B2 MgAu (Pm-3m): calculated and measured properties

Volume: calculated: AM05+SOC 17.19 Å³/atom; EAM (force field) 19.09 Å³/atom; BLYP 18.54 Å³/atom; LAK 18.18 Å³/atom; MACE-MPA-0 (machine-learned potential) 17.99 Å³/atom; DFT-PBEsol 17.27 Å³/atom; DFT-r2SCAN 17.5 Å³/atom; HSE12 17.68 Å³/atom; DFT (LDA) 16.72 Å³/atom; r2SCAN+rVV10 17.26 Å³/atom; PW91 18.04 Å³/atom; r2SCAN+D3(BJ) 17.18 Å³/atom; SevenNet-l3i5 (machine-learned potential) 18.1 Å³/atom; DFT-HSE06 17.69 Å³/atom | expt.: 17.31 Å³/atom (diffraction)
Melting point: calculated: DFT-PBEsol 1353 K; DFT-r2SCAN 1301 K | expt.: 1150 °C, or 1423 K (thermal analysis); 1160 °C, or 1433 K (thermal analysis)
Heat capacity at 300 K: calculated: DFT-PBEsol 49.46 J/(K mol MgAu); PET-OMAD-S (machine-learned potential) 49.34 J/(K mol MgAu) | expt.: 49.8 J/(mol K) (heat capacity, 290 to 373 K, mean over 17-100 C)
Lattice constant a: calculated: DFT-r2SCAN 3.268 Å; DFT-PBEsol 3.257 Å; DFT-PBE 3.303 Å | expt.: 3.259 Å (diffraction)